{"formula": "Lu2Ir2O7", "sg": "Fd-3m", "xc": "HSE06", "largest absolute integrated magnetization in any Ir atomic sphere [Bohr magnetons]": 0.51, "experiment": "ordered moment = 0.45 μB (pyrochlore, for Ir, neutron powder diffraction)"}
{"formula": "trigonal CsFe2I8Tl", "sg": "P-3", "xc": "HSE06", "largest absolute integrated magnetization in any Fe atomic sphere [Bohr magnetons]": 3.87, "largest absolute integrated magnetization in any I atomic sphere [Bohr magnetons]": 0.13}
{"formula": "trigonal Cl6VZr", "sg": "P-31c", "xc": "HSE06", "largest absolute integrated magnetization in any V atomic sphere [Bohr magnetons]": 2.46}
{"formula": "triclinic Cl6CoKMn", "sg": "P1", "xc": "HSE06", "largest absolute integrated magnetization in any Mn atomic sphere [Bohr magnetons]": 3.76, "largest absolute integrated magnetization in any Co atomic sphere [Bohr magnetons]": 2.67}
{"formula": "rhombohedral CoO6Sc2Ti", "sg": "R3", "xc": "HSE06", "largest absolute integrated magnetization in any Co atomic sphere [Bohr magnetons]": 2.58}
{"formula": "orthorhombic Bi3O7Ti", "sg": "C2221", "xc": "HSE06", "largest absolute integrated magnetization in any O atomic sphere [Bohr magnetons]": 0.25}
{"formula": "monoclinic CoCsF6Sc", "sg": "C2/m", "xc": "HSE06", "largest absolute integrated magnetization in any Co atomic sphere [Bohr magnetons]": 2.64}
{"formula": "triclinic BiFeO5V", "sg": "P-1", "xc": "HSE06", "largest absolute integrated magnetization in any Fe atomic sphere [Bohr magnetons]": 3.43}
{"formula": "triclinic Fe3O24P6Sb2V", "sg": "P1", "xc": "HSE06", "largest absolute integrated magnetization in any Fe atomic sphere [Bohr magnetons]": 4.13, "largest absolute integrated magnetization in any V atomic sphere [Bohr magnetons]": 1.55, "largest absolute integrated magnetization in any O atomic sphere [Bohr magnetons]": 0.11}
{"formula": "EuCr2F12", "sg": "P-1", "xc": "HSE06", "largest absolute integrated magnetization in any Eu atomic sphere [Bohr magnetons]": 5.90, "largest absolute integrated magnetization in any Cr atomic sphere [Bohr magnetons]": 1.54}
{"formula": "triclinic F6NbV", "sg": "P-1", "xc": "HSE06", "largest absolute integrated magnetization in any V atomic sphere [Bohr magnetons]": 2.24, "largest absolute integrated magnetization in any Nb atomic sphere [Bohr magnetons]": 0.54}
{"formula": "trigonal Br6GaLiU", "sg": "P-31c", "xc": "HSE06", "largest absolute integrated magnetization in any U atomic sphere [Bohr magnetons]": 1.93}
{"formula": "trigonal Br6CsSnV", "sg": "P312", "xc": "HSE06", "largest absolute integrated magnetization in any V atomic sphere [Bohr magnetons]": 2.44, "largest absolute integrated magnetization in any Sn atomic sphere [Bohr magnetons]": 0.19}
{"formula": "trigonal Cl6NiRbSc", "sg": "P312", "xc": "HSE06", "largest absolute integrated magnetization in any Ni atomic sphere [Bohr magnetons]": 1.70}
{"formula": "orthorhombic AgAsF7", "sg": "Imma", "xc": "HSE06", "largest absolute integrated magnetization in any Ag atomic sphere [Bohr magnetons]": 0.59}
{"formula": "orthorhombic F6KMgMo", "sg": "Imma", "xc": "HSE06", "largest absolute integrated magnetization in any Mo atomic sphere [Bohr magnetons]": 1.74}
{"formula": "monoclinic Cr4La3O12Sr", "sg": "Cm", "xc": "HSE06", "largest absolute integrated magnetization in any Cr atomic sphere [Bohr magnetons]": 2.29}
{"formula": "monoclinic Br3HSc2", "sg": "C2/m", "xc": "HSE06", "largest absolute integrated magnetization in any Sc atomic sphere [Bohr magnetons]": 0.27}
{"formula": "Sr2PaH8", "sg": "Immm", "xc": "HSE06", "largest absolute integrated magnetization in any Pa atomic sphere [Bohr magnetons]": 0.77}
{"formula": "triclinic F8FeHg2Rb", "sg": "P-1", "xc": "HSE06", "largest absolute integrated magnetization in any Fe atomic sphere [Bohr magnetons]": 4.08, "largest absolute integrated magnetization in any F atomic sphere [Bohr magnetons]": 0.10}
{"formula": "monoclinic Li3O8Ti2V2", "sg": "C2/m", "xc": "HSE06", "largest absolute integrated magnetization in any V atomic sphere [Bohr magnetons]": 1.97}
{"formula": "rhombohedral AgO6Pb2Te", "sg": "R3", "xc": "HSE06", "largest absolute integrated magnetization in any O atomic sphere [Bohr magnetons]": 0.18, "largest absolute integrated magnetization in any Pb atomic sphere [Bohr magnetons]": 0.15}
{"formula": "AgHfSi2O7", "sg": "C2", "xc": "HSE06", "largest absolute integrated magnetization in any Ag atomic sphere [Bohr magnetons]": 0.54}
{"formula": "monoclinic Al2Br4I4Mn", "sg": "C2/m", "xc": "HSE06", "largest absolute integrated magnetization in any Mn atomic sphere [Bohr magnetons]": 4.59}
{"formula": "GdNiO3", "sg": "R-3c", "xc": "HSE06", "largest absolute integrated magnetization in any Gd atomic sphere [Bohr magnetons]": 6.87, "largest absolute integrated magnetization in any Ni atomic sphere [Bohr magnetons]": 1.16}
{"formula": "rhombohedral CrF6Ru", "sg": "R-3", "xc": "HSE06", "largest absolute integrated magnetization in any Cr atomic sphere [Bohr magnetons]": 2.44, "largest absolute integrated magnetization in any Ru atomic sphere [Bohr magnetons]": 0.66}
{"formula": "triclinic CaO20Ti11", "sg": "P-1", "xc": "HSE06", "largest absolute integrated magnetization in any Ti atomic sphere [Bohr magnetons]": 0.64}
{"formula": "Li4CoPdO6", "sg": "C2", "xc": "HSE06", "largest absolute integrated magnetization in any Co atomic sphere [Bohr magnetons]": 1.03}
{"formula": "trigonal CdF9K3Li2", "sg": "P-3m1", "xc": "HSE06", "largest absolute integrated magnetization in any Cd atomic sphere [Bohr magnetons]": 0.32, "largest absolute integrated magnetization in any F atomic sphere [Bohr magnetons]": 0.23}
{"formula": "monoclinic BaF8V2", "sg": "C2/m", "xc": "HSE06", "largest absolute integrated magnetization in any V atomic sphere [Bohr magnetons]": 1.51}
{"formula": "GdVO3", "sg": "Pc", "xc": "HSE06", "largest absolute integrated magnetization in any Gd atomic sphere [Bohr magnetons]": 6.89, "largest absolute integrated magnetization in any V atomic sphere [Bohr magnetons]": 1.41}
{"formula": "cubic F12Hg3K4Na", "sg": "Im-3m", "xc": "HSE06", "largest absolute integrated magnetization in any Hg atomic sphere [Bohr magnetons]": 0.12}